Researchers measured HCSN (Pbca, Z = 16, 296 K, diffraction) and found that its volume of the conventional unit cell is 930 Å³. Researchers measured YB2Ru3 (P6/mmm, 6 atoms per cell, 295 K, powder X-ray diffraction) and found that its volume of the conventional unit cell is 78 Å³. When UPt3 (hexagonal, P63/mmc, Z = 2) is measured, the volume of the conventional unit cell is 141 Å³. When KIn6Au4 (P-6m2, 11 atoms per cell, 293 K, diffraction) is measured, the volume of the conventional unit cell is 250 Å³. Researchers measured Na2C3O7N4H4 (C2/c, 160 atoms per cell, 296 K, diffraction) and found that its volume of the conventional unit cell is 1720 Å³. Researchers measured PrOs4As12 (filled skutterudite, Im-3, Z = 2) and found that its volume of the conventional unit cell is 621 Å³. Researchers measured KFeO2 (Pbca, 64 atoms per cell, diffraction) and found that its volume of the conventional unit cell is 995 Å³. Researchers measured Ca3SiO5 (R, R3m, hexagonal axes, Z = 9, single crystal) and found that its volume of the conventional unit cell is 1080 Å³. When Pb (Fm-3m, 4 atoms per cell, diffraction) is measured, the volume of the conventional unit cell is 121 Å³. Researchers measured Bi2Te3 (C33, R-3m, hexagonal axes, 15 atoms per cell) and found that its volume of the conventional unit cell is 503 Å³. Researchers measured Cu (Fm-3m, 4 atoms per cell) and found that its volume of the conventional unit cell is 47 Å³. Researchers measured Pr2Fe17 (R-3m, hexagonal axes, Z = 3, polycrystal, powder X-ray diffraction) and found that its volume of the conventional unit cell is 790 Å³. Researchers measured ErPt3 (Pm-3m, 4 atoms per cell, X-ray powder diffraction) and found that its volume of the conventional unit cell is 67 Å³. When Mg3Pr (BiF3 type, Fm-3m, Z = 4) is measured, the volume of the conventional unit cell is 409 Å³. Researchers measured LiYO2 (tetragonal, I41/amd, 16 atoms per cell, powder, metastable, quenched from above 900 C) and found that its volume of the conventional unit cell is 203 Å³. When SrBiS2F (P4/nmm, Z = 2, 300 K, diffraction) is measured, the volume of the conventional unit cell is 230 Å³.